{"formula": "Cu2SnGaP4", "sg": "I-4", "case": "on the lattice of Cu2SnSiP4", "xc": "PBEsol+DMFT", "electronic heat capacity coefficient γ [mJ/(mol K²)]": 8.976}
{"formula": "copper(II) carbodiimide (CuCN2)", "sg": "R-3m, No. 166", "case": "-1.5% uniaxial strain along [0001]", "xc": "PBEsol+DMFT", "electronic heat capacity coefficient γ [mJ/(mol K²)]": 4.176}
{"formula": "RhNi3", "sg": "Pmmn, No. 59", "xc": "PBEsol+DMFT", "electronic heat capacity coefficient γ [mJ/(mol K²)]": 49.96}
{"formula": "BaCaNi2Si2", "sg": "P4mm", "xc": "PBEsol+DMFT", "electronic heat capacity coefficient γ [mJ/(mol K²)]": 10.446}
{"formula": "Ti4RhAu", "sg": "P4/mmm", "xc": "PBEsol+DMFT", "electronic heat capacity coefficient γ [mJ/(mol K²)]": 9.000}
{"formula": "Ta2CrCo", "sg": "Fm-3m, No. 225", "case": "on the lattice of Ta2CrRu", "xc": "PBEsol+DMFT", "electronic heat capacity coefficient γ [mJ/(mol K²)]": 24.508}
{"formula": "Pd3Ni", "sg": "P63/mmc", "xc": "PBEsol+DMFT", "electronic heat capacity coefficient γ [mJ/(mol K²)]": 17.076}
{"formula": "YReNi4", "sg": "F-43m, No. 216", "xc": "PBEsol+DMFT", "electronic heat capacity coefficient γ [mJ/(mol K²)]": 43.968}
{"formula": "dinickel boride (Ni2B)", "sg": "P6_3/mmc, No. 194", "case": "on the lattice of Pt2B", "xc": "PBEsol+DMFT", "electronic heat capacity coefficient γ [mJ/(mol K²)]": 5.778}
{"formula": "Zr3Pd2PtIn3", "sg": "P-62m, No. 189", "xc": "PBEsol+DMFT", "electronic heat capacity coefficient γ [mJ/(mol K²)]": 8.568}
{"formula": "TiNb2Mo3", "sg": "Cmmm", "case": "-0.75% biaxial strain in the (010) plane", "xc": "PBEsol+DMFT", "electronic heat capacity coefficient γ [mJ/(mol K²)]": 16.044}
{"formula": "Sr2FeCoN4", "sg": "Cmc21", "xc": "PBEsol+DMFT", "electronic heat capacity coefficient γ [mJ/(mol K²)]": 12.136}
{"formula": "ordered Mg0.5Zn0.5Rh2Ga", "sg": "P4/mmm, No. 123", "case": "P4/mmm order with 67% unlike pairs", "xc": "PBEsol+DMFT", "electronic heat capacity coefficient γ [mJ/(mol K²)]": 3.052}
{"formula": "Ta2Co8NiGa", "sg": "P3m1, No. 156", "xc": "PBEsol+DMFT", "electronic heat capacity coefficient γ [mJ/(mol K²)]": 75.47}
{"formula": "MgZrRh", "sg": "Pnma", "xc": "PBEsol+DMFT", "electronic heat capacity coefficient γ [mJ/(mol K²)]": 4.698}
{"formula": "Ni4Cu(110) slab", "sg": "I4/m, No. 87", "case": "7.8 Å film", "xc": "PBEsol+DMFT", "electronic heat capacity coefficient γ [mJ/(mol K²)]": 115.80}
{"formula": "TaMo4", "sg": "R-3m", "xc": "PBEsol+DMFT", "electronic heat capacity coefficient γ [mJ/(mol K²)]": 5.860}
{"formula": "VW2MoSi8", "sg": "P4/mmm, No. 123", "xc": "PBEsol+DMFT", "electronic heat capacity coefficient γ [mJ/(mol K²)]": 6.38}
{"formula": "CaFeSi2", "sg": "Cmcm, No. 63", "xc": "PBEsol+DMFT", "electronic heat capacity coefficient γ [mJ/(mol K²)]": 15.676}
{"formula": "Ta2CrFe", "sg": "Fm-3m, No. 225", "case": "+1% biaxial strain in the (001) plane", "xc": "PBEsol+DMFT", "electronic heat capacity coefficient γ [mJ/(mol K²)]": 5.944}
{"formula": "Co3Pd2", "sg": "P-3m1, No. 164", "xc": "PBEsol+DMFT", "electronic heat capacity coefficient γ [mJ/(mol K²)]": 81.25}
{"formula": "NiSi", "sg": "Pmmn", "xc": "PBEsol+DMFT", "electronic heat capacity coefficient γ [mJ/(mol K²)]": 1.356, "experiment": "NiSi (Pnma): Sommerfeld coefficient 1.73 mJ/(mol K²)"}
{"formula": "TiTaAlN", "sg": "P-6m2, No. 187", "xc": "PBEsol+DMFT", "electronic heat capacity coefficient γ [mJ/(mol K²)]": 4.464}
{"formula": "Zr4MoN4", "sg": "I4/m, No. 87", "case": "-0.75% biaxial strain in the (001) plane", "xc": "PBEsol+DMFT", "electronic heat capacity coefficient γ [mJ/(mol K²)]": 5.310}